Computed values

With r2SCAN shifted to the HSE06 gap + spin-orbit coupling, we obtain for ThPaSbN2 [I4mm, tetragonal] a calculated onset above band gap of 0.09 eV, an onset of direct absorption at 10 per μm of 0.87 eV, a direct absorption at 589 nm of 30 per μm and an efficiency of an ideal solar cell 0.5 μm thick by direct absorption of 10.1 %.

Calculations on Eu3S4 [I-43d, cubic] with r2SCAN+U yield a mean spins with what they induce (Eu) of 6.32 μB.

Experiment gives Li2Fe2Mo3O12 (Pbcn) a volume of 15.06 Å³/atom (diffraction). With r2SCAN+U, we obtain for Li2Fe2Mo3O12 [Pbcn] a volume of 15 Å³ per atom.

With HSE, we obtain for a N dopant on an O site (NO) in cubic BaSnO3 [Pm-3m, cubic] an emission width at 300 K (hole capture at charge -1) of 0.57 eV.